We ran PBEsol+DMFT on 1T-VS$_2$ (+1.12% shear strain between [11-20] and [0001]) and found that its electronic heat capacity coefficient γ is 9.939 mJ/(mol K²).
When TiNbAl (space group Imm2) is calculated with PBEsol+DMFT, the electronic heat capacity coefficient γ is 8.352 mJ/(mol K²).
We ran PBEsol+DMFT on FeCoAl2 (space group P4/mmm) and found that its electronic heat capacity coefficient γ is 16.888 mJ/(mol K²).
When monoclinic LaRuAl (space group C2/m, No. 12) is calculated with PBEsol+DMFT, the electronic heat capacity coefficient γ is 4.494 mJ/(mol K²).
We ran PBEsol+DMFT on Ba2CuAuO4 (space group P4/mmm) (remark: doubtful: the cells may be in different spin or electronic states, so their differences needn't come from the stated change) and found that its electronic heat capacity coefficient γ is 23.592 mJ/(mol K²).
We ran PBEsol+DMFT on CaCuFeGe2 (space group I-4m2) (remark: not the ground state) and found that its electronic heat capacity coefficient γ is 32.320 mJ/(mol K²).
When tetragonal MoAu$_3$Zn$_2$ (space group P4/mmm, No. 123) is calculated with PBEsol+DMFT, the electronic heat capacity coefficient γ is 7.038 mJ/(mol K²).
When rhombohedral PdGaO$_2$ (space group R$\bar{3}$m, No. 166) is calculated with PBEsol+DMFT, the electronic heat capacity coefficient γ is 1.508 mJ/(mol K²).
When orthorhombic NbRuPdCu (space group Pmmm, No. 47) is calculated with PBEsol+DMFT, the electronic heat capacity coefficient γ is 2.360 mJ/(mol K²).
We ran PBEsol+DMFT on trigonal VSn$_3$SSe$_7$ (space group P3m1, No. 156) and found that its electronic heat capacity coefficient γ is 56.12 mJ/(mol K²).
When trigonal ordered Hf$_{1.5}$Zr$_3$Ti$_{1.5}$FeSe$_2$ (space group P31m, No. 157) is calculated with PBEsol+DMFT, the electronic heat capacity coefficient γ is 20.214 mJ/(mol K²).
When orthorhombic VW (space group Imma, No. 74) is calculated with PBEsol+DMFT, the electronic heat capacity coefficient γ is 4.494 mJ/(mol K²).
When the (10$\bar{1}$0) facet of hexagonal PdPtGe (space group P6$_3$mc, No. 186) (3.5 Å film) is calculated with PBEsol+DMFT, the electronic heat capacity coefficient γ is 2.259 mJ/(mol K²).
We ran PBEsol+DMFT on cubic IrCo$_3$ (space group Pm$\bar{3}$m, No. 221) (on the lattice of IrPd3) and found that its electronic heat capacity coefficient γ is 213.72 mJ/(mol K²).
We ran PBEsol+DMFT on the (001) surface of ZrCoSi (space group Pnma) (10.6 Å film) and found that its electronic heat capacity coefficient γ is 9.327 mJ/(mol K²).
We ran PBEsol+DMFT on orthorhombic Ca$_3$TiN$_3$ (space group Cmcm, No. 63) and found that its electronic heat capacity coefficient γ is 4.403 mJ/(mol K²).
We ran PBEsol+DMFT on trigonal CuHfN$_2$ (space group P3m1, No. 156) and found that its electronic heat capacity coefficient γ is 7.048 mJ/(mol K²).
We ran PBEsol+DMFT on CsCl-type RhIn and found that its electronic heat capacity coefficient γ is 4.456 mJ/(mol K²).
We ran PBEsol+DMFT on cubic Co$_3$Si (space group Pm$\bar{3}$m, No. 221) and found that its electronic heat capacity coefficient γ is 31.824 mJ/(mol K²).
In the lab, Nb3Sn (Pm-3n) shows a Sommerfeld coefficient of 54.8 mJ/(mol K²) (below 22 K, by relaxation calorimetry, on a polycrystal). When cubic Nb$_3$Sn is calculated with PBEsol+DMFT, the electronic heat capacity coefficient γ is 22.216 mJ/(mol K²).
When DyNi₂O₆ (dysprosium nickel oxide) (space group P3̄1m) is calculated with PBEsol+DMFT, the electronic heat capacity coefficient γ is 29.844 mJ/(mol K²).
When CaLa2YRu (space group P4/mmm) is calculated with PBEsol+DMFT, the electronic heat capacity coefficient γ is 12.005 mJ/(mol K²).
We ran PBEsol+DMFT on Sc2IrPd (space group Cmmm) and found that its electronic heat capacity coefficient γ is 4.404 mJ/(mol K²).
We ran PBEsol+DMFT on monoclinic Cr$_7$Ga$_3$ (space group C2/m, No. 12) (+4.5% uniaxial strain along [010]) and found that its electronic heat capacity coefficient γ is 54.11 mJ/(mol K²).